DFT results

Q: What does HSE12 give for Cs2FeBrF6 in I4/mmm, No. 139?
A: The calculated Eg is 3.68 eV.

Q: What does revPBE give for Ba in Im-3m, No. 229?
A: The shear modulus (isotropic average) is 5.23 GPa, the orientation-averaged Young's modulus is 12.9 GPa, the Poisson's ratio of a randomly oriented polycrystal is 0.234, the elastic modulus C11 is 10.8 GPa, the elastic modulus C12 is 6.7 GPa and the elastic modulus C13 is 6.7 GPa.
As measured, it has a shear modulus of 4.86 GPa (bcc, 298 K, annealed), a Young's modulus of 12.8 GPa (bcc, 300 K, annealed), a Poisson's ratio of 0.28 (bcc, polycrystal, derived from measured elastic moduli), a C11 of 12.6 GPa (single crystal) and a C12 of 8 GPa (single crystal).

Q: What does r²SCAN give for Na4BaPd3F12 in Im-3?
A: The nearest-neighbour Pd–F distance is 2.00 Å, the nearest-neighbour Na–F distance is 2.24 Å and the nearest-neighbour Ba–F distance is 2.87 Å.

Task: estimate the r²SCAN+rVV10 result for CsKThBr6 in P-31c, No. 163.
Answer: 5p-projected electron count per Cs site in the occupied bands 6.0, occupied Cs 5p band center relative to the valence band maximum -6.22 eV, 3p-projected electron count per K site in the occupied bands 6.0, occupied K 3p band center relative to the valence band maximum -11.49 eV, 6d-projected electron count per Th site in the occupied bands 2.1 and 5f-projected electron count per Th site in the occupied bands 0.6

Task: estimate the HSE result for RbCaRhF6 in F-43m.
Answer: formation energy -2.67 eV atom⁻¹

Q: What does r²SCAN give for RbScSn2F8 in P-1?
A: The me* is 0.80 mₑ.

Task: estimate the r²SCAN+rVV10 result for Cs3Bi2 in C2/c, No. 15.
Answer: dω_max/dP 6.1 cm-1/GPa, Gruneisen parameter of the highest phonon mode 0.60, minimum mode Grüneisen parameter for frequencies at or above 50 cm-1 0.6 and incompressibility 12 GPa

Task: estimate the r²SCAN result for Ba2MoN2 in Pmmn, No. 59.
Answer: formation energy -0.67 eV atom⁻¹

Task: estimate the r²SCAN result for TiBe3 in R-3m, No. 166.
Answer: CIE L* 77, a* value 1, b* value 1 and metric chroma C*ab 2

Q: What does r²SCAN give for CuRu2(P2O7)2 in P-1, No. 2?
A: The single-crystal elastic constant C45 is -22.5 GPa, the single-crystal elastic constant C46 is -6.3 GPa and the single-crystal elastic constant C56 is 14.6 GPa.

Q: What does r²SCAN + spin-orbit coupling give for holes in cristobalite-type PON in I212121, No. 24?
A: The maximum power factor divided by relaxation time at 300 K is 5.9 ×10¹⁰ W/(m K² s), the maximum power factor divided by relaxation time at 600 K is 16 ×10¹⁰ W/(m K² s) and the maximum power factor divided by relaxation time at 900 K is 26 ×10¹⁰ W/(m K² s).

Task: estimate the LDA (VWN) result for HgGaCl in P3m1, No. 156.
Answer: directionally averaged hole effective mass (harmonic mean) 0.573 mₑ

Task: estimate the r²SCAN shifted to the HSE06 gap result for Na4Cr3VSe8 in R-3m, No. 166.
Answer: ordinary refractive index at 589 nm 3.13 and index of refraction along c at a wavelength of 589 nm 2.80

Q: What does r²SCAN+rVV10 give for GdYBr6 in C2, No. 5?
A: The formation energy is -2.11 eV atom⁻¹.

Task: estimate the r²SCAN + spin-orbit coupling result for MnPdAs2 in Pmn21.
Answer: MCA constant 0.083 MJ/m³, MAE 0.036 meV per magnetic atom and magnetic polarization J (spin only) 0.60 T

Q: What does an estimate of Ce³⁺'s light (r²SCAN+U ΔSCF and a learned potential's force constants, scaled to measurement) give for Ba2La(CO3)3F in P21/m?
A: The estimated Ce³⁺ 5d→4f emission energy is 4.18 eV.

Task: estimate the r²SCAN+U result for CaFeZrNbO7 in C2/c, No. 15.
Answer: Vzz(Ca) -1.14 ×10²¹ V/m², Ca-site field-gradient asymmetry parameter 0.43, unsigned quadrupole coupling constant (QCC) of Ca 1.13 MHz, highest NQR transition frequency for Ca 0.237 MHz, Vzz(Zr) 6.61 ×10²¹ V/m² and Zr-site field-gradient asymmetry parameter 0.15

Task: estimate the r²SCAN+rVV10 result for C38H30Ge2O2Pt in P-1, No. 2.
Answer: cell volume per atom 10.4 Å3/atom

Task: estimate the HSE result for InGaBP3 in Imm2, No. 44 (in the unit cell of InGaBAs3).
Answer: calculated Eg 1.18 eV

Task: estimate the r²SCAN with HSE06 band edges result for an Ir vacancy in IrP3O9 in P-1, No. 2 (Wyckoff position 1a (0, 0, 0)) (remark: further charges may be stable).
Answer: no-phonon line energy for electron trapping by the defect in charge state -2 1.59 eV, lattice relaxation energy for electron capture by the -2 charge state 0.70 eV, ⟨ħω⟩ (e⁻ capture, initial q = -2) 115 meV, lower bound on the Huang–Rhys factor S for electron capture in charge state -2 6.1, classical barrier for electron capture by multiphonon emission at a center of charge -2 0.29 eV and PL peak position for radiative electron capture by the -2 charge state 0.89 eV

Task: estimate the r²SCAN+rVV10 result for CrTaTe4 in C2/m, No. 12.
Answer: K0 30 GPa

Task: estimate the r²SCAN result for HoPt2In in P63/mmc, No. 194 (remark: metallic, and in good metals electrons carry most of the heat).
Answer: Pugh's ductility index (B/G) 3.47, longitudinal wave velocity 3.71 km s⁻¹, shear wave velocity 1.69 km s⁻¹, Debye velocity 1.91 km s⁻¹, TD 209 K and amorphous limit of the lattice thermal conductivity 0.54 W/(m K)

Q: What does GGA-PBEsol give for NaBeAs in P4/nmm, No. 129?
A: The min. optical phonon freq. at Γ (imag. as negative) is 101.6 cm-1, the mean electronic dielectric constant ε∞ is 8.496 and the long-wavelength index of refraction (isotropic average) is 2.915.

Q: What does DD-r²SCANH with spin-orbit coupling give for Cs2ZrSnTe4 in Pbcm, No. 57?
A: The difference between the lowest direct and fundamental band gaps (E_dir − Eg) in DD-r2SCANH is 0.05 eV.

Task: estimate the r²SCAN result for Ca4Ir3 in C2/c, No. 15.
Answer: orbital-resolved DOS at EF for Ca 3d (eV⁻¹ per Ca atom) 0.20 and orbital-resolved DOS at EF for Ir 5d (eV⁻¹ per Ir atom) 0.62

Q: What does r²SCAN+rVV10 give for Ba4Ga2Te2S5 in P4/mbm, No. 127?
A: The band-gap shift per unit pressure is -2.3 meV/GPa, the calculated hydrostatic deformation potential of the gap (dE_g/dlnV) is 0.10 eV, the calculated aV (lowest direct gap) is 0.16 eV and the bulk modulus −V(∂P/∂V) is 42.1 GPa.

Task: estimate the r²SCAN result for Y2Sc3Ge4 in Pnma, No. 62.
Answer: 4p-projected electron count per Ge site in the occupied bands 3.2 and DOS-weighted average of E − EF over occupied Ge 4p states -2.30 eV

Task: estimate the r²SCAN result for a (103)-oriented Zn2Ge5N8 surface in P-42m, No. 111.
Answer: E_surf 2.09 J/m²

Task: estimate the r²SCAN result for a random alloy of Sc0.5Ga1.5O3 in C2/m, No. 12.
Answer: ΔH_mix 39.2 meV per atom, alloy interaction parameter 0.523 eV per shared site, calculated density 5.25 g/cm3 and V/V_Vegard − 1 1.7 %

Task: estimate the HSE result for FrSc5S8 in C2/m.
Answer: calculated minimum direct energy gap 2.71 eV, calculated electronic band gap Eg with SOC included 2.53 eV and calculated minimum vertical band gap in the presence of SOC 2.70 eV

Q: What does r²SCAN give for Pd4Au3Pb in I4/mmm?
A: The mean imaginary part of the interband dielectric function from 800 to 2500 nm is 36.

Q: What does r²SCAN give for BaSiO3 in C2/c, No. 15?
A: The hole effective mass mh* at 9° to the [101] axis is 13 mₑ, the b-axis hole effective mass is 44 mₑ and the hole band mass in a direction inclined at 28° to [100] is 46 mₑ.